Task: estimate the r2SCAN meta-GGA result for Y₂MnPt₉ (No. 123).
Answer: volume 16 Å³/atom

Task: estimate the r2SCAN meta-GGA result for LiTl2VO4 (Cmc21).
Answer: volume 17 Å³/atom

Q: What does DFT-LDA give for hauerite (MnS₂) (No. 205)?
A: The volume is 13 Å³/atom.
When MnS2 (Pa-3) is measured, the volume is 18.76 Å³/atom (diffraction).

Q: What does r2SCAN+rVV10 give for SrYAuTeSe₂ (No. 63)?
A: The volume is 27 Å³/atom.